Simulation summary

At the DFT-r2SCAN level, Cs4(CN)I3 in R3m shows a magnetization M of 0.00 μ_B/atom.
According to DFT-HSE06, L10 NbIr has an atomic volume of 15.6 Å³/atom. Experiment gives it a volume of 15.66 Å³/atom (diffraction).
According to DFT-r2SCAN, Ca3Ni8Ga in R3m has a ΔHf of -0.14 eV atom⁻¹.
At the DFT-r2SCAN level, ordered V7W0.5Mo0.5 in Cmmm shows a calculated energy band gap of 0.00 eV.
At the DFT-r2SCAN level, the barium erbium fluoride BaErF5 in C2/c shows a main component Vzz of the EFG tensor at Ba of 5.45 ×10²¹ V/m², a η of the EFG at Ba of 0.82, a magnitude of the Ba quadrupole coupling constant of 31.1 MHz and a highest zero-field quadrupole resonance frequency of the Ba nuclei of 17.2 MHz.
According to HSE06 + spin-orbit coupling, negative charge carriers (e⁻) in BaMgAsF in P4/nmm has a maximum S²σ/τ at 300 K of 2.9 ×10¹⁰ W/(m K² s), a maximum S²σ/τ at 600 K of 8.4 ×10¹⁰ W/(m K² s) and a maximum S²σ/τ at 900 K of 19 ×10¹⁰ W/(m K² s).
According to vdW-DF-cx, IrSbTe (001) in P213 (12.8 Å thick) has a CBM depth below vacuum of 4.63 eV.
At the DFT-r2SCAN level, Mo8Mn intermetallic in I4/mmm shows a bulk elastic modulus of 239 GPa.
At the DFT-r2SCAN level, a film of PdIn on Cd2SeTe (001) shows an interface energy per unit area of 0.668 J m-2.
According to DFT-PBEsol, the barium calcium rhenium oxide Ba2CaReO6 in I4/m has a ρ_calc of 6.902 g/cc.
At the r²SCAN with HSE06 band edges level, a substitutional Al impurity at the Mg site (Al_Mg) in ordered Mg0.5Zn0.5O in R-3m (in the growth limit that most favours this defect) shows a midgap formation energy of -0.27 eV.
According to DFT-HSE06, K6GeBr8 in R-3 has a calculated min. direct gap of 4.59 eV and a calculated band-gap energy (incl. SOC) of 4.46 eV.
At the DFT-r2SCAN level, quaternary Heusler TiFeCoAl (at T = 300 K) shows a frequency ω at which the normalized cumulative κL reaches 50% of 184 cm⁻¹ and a frequency ω at which the normalized cumulative κL reaches 90% of 273 cm⁻¹.
At the r²SCAN + spin-orbit coupling level, negative charge carriers (e⁻) in cesium hydrogen selenate in P21/c shows a maximum S²σ/τ at 300 K of 3.1 ×10¹⁰ W/(m K² s), a maximum S²σ/τ at 600 K of 8.4 ×10¹⁰ W/(m K² s) and a maximum S²σ/τ at 900 K of 14 ×10¹⁰ W/(m K² s).
According to DFT-r2SCAN, AgGaGeSe4 in I-4 has a bulk elastic modulus of 36 GPa.
According to DFT-r2SCAN, SrCCl in C2/m has an E_hull of 64 meV atom⁻¹, an energy of cohesion of 5.04 eV atom⁻¹ and a ρ_calc of 3.15 g/cc.